[PET-MAD-S 1.6+D3(BJ) (machine-learned potential)] ordered In0.5Ga0.5N (P3m1, no. 156): volume = 13.3 Å³/atom
[r2SCAN+rVV10] KICl4 (I4/mcm): static dielectric constant = 6.8
[r2SCAN+U] Cs3Ni2O5 (Cm, no. 8): density = 4.15 g/cm³, energy above competing phases = 127 meV/atom
[PET-OMat-S (machine-learned potential)] TiRu2Ta (P4/mmm, no. 123) (remark: without LO-TO splitting): highest zone-center phonon frequency = 245 cm-1
[GGA-PBEsol] alpha-quartz SiO2, (0001) in-plane biaxial strain of -1.5%: static dielectric constant = 4.7; vs experimental value: unstrained SiO2 (quartz, P3121): static permittivity 4.49 (293 K)
[r2SCAN meta-GGA] Cs2AlVF6 (I4/mmm, no. 139): volume = 17.2 Å³/atom
[a calculation of effective masses (r2SCAN on HSE06+D3's structure, without spin-orbit coupling)] Zn2P2Se6 (R-3, no. 148): mean hole mass = 0.70 mₑ, density-of-states mass of the electrons = 0.26 mₑ, electron mass in the lightest direction = 0.16 mₑ, electron mass in the heaviest direction = 0.80 mₑ, electrons' distance to the next band at their edge = 0.82 eV, density-of-states mass of the holes = 3.30 mₑ
[GGA-PBE] rock-salt BaSe (Fm-3m): bulk modulus = 36 GPa; vs experimental value: bulk modulus 39.6 GPa (298 K, isothermal)
[PBEsol with the coupling to phonons] Li2SnGe (P4/mmm, no. 123): Sommerfeld coefficient γ = 4.62 mJ/(mol K²)
[GGA-PBEsol] L12 ScIn3, lattice fixed to that of YIn3 (remark: without LO-TO splitting): highest zone-center phonon frequency = 163 cm-1
[DFT-LDA] TaSe2 (P63/mmc, no. 194), nanosheet, 5 ML: cleavage energy = 0.24 J/m2
[r2SCAN, of the electrons alone, at long wavelengths] LiCuS (Cmcm, no. 63): birefringence = 0.252, refractive index = 2.714
[GGA-PBEsol] ordered Ga0.5Al0.5As0.5Sb0.5 (P3m1, no. 156): shear modulus (Hill average) = 34.12 GPa, Young's modulus (Hill average) = 86.23 GPa, elastic constant C11 = 112.2 GPa, elastic constant C12 = 40.70 GPa, elastic constant C13 = 28.23 GPa
[GGA-PBEsol] In4SiP (P-3m1, no. 164): volume = 23.5 Å³/atom
[GGA-PBEsol] BaLi3 (Fm-3m, no. 225): volume = 32.7 Å³/atom
[DFT-LDA] Zn2SeTe (P-4m2): mean electron effective mass = 0.09 m_e
[GGA-PBEsol] ordered Cd0.5Hg0.5S (P3m1, no. 156): shear modulus (Hill average) = 16.46 GPa, Young's modulus (Hill average) = 45.29 GPa, elastic constant C11 = 84.75 GPa, elastic constant C12 = 52.95 GPa, elastic constant C13 = 44.33 GPa
[r2SCAN+U] LiGdTi2O6 (Pmn21, no. 31) (remark: the magnetic order is undecided): largest atomic moment = 6.86 μB, magnetisation = 0.74 T, lead of parallel spins over the best other order = 0.0 meV per magnetic atom
[r2SCAN meta-GGA] Ge (P3m1, no. 156): net magnetic moment = 0.00 μB/atom
[r2SCAN+rVV10] Na4IrO4 (I4/m, no. 87): net magnetic moment = 0.00 μB/atom
[RPBE] antiperovskite La3InN (Pm-3m): volume = 28.1 Å³/atom; vs experimental value: volume 26.96 Å³/atom (diffraction)
[rVV10] α-GeSe (Pnma), sheet, 3 layers: cleavage energy = 0.50 J/m2
[r2SCAN meta-GGA] NaBa2Au3 (Cmmm, no. 65): net magnetic moment = 0.00 μB/atom
[GGA-PBEsol] NaP3 (R-3m): volume = 30.4 Å³/atom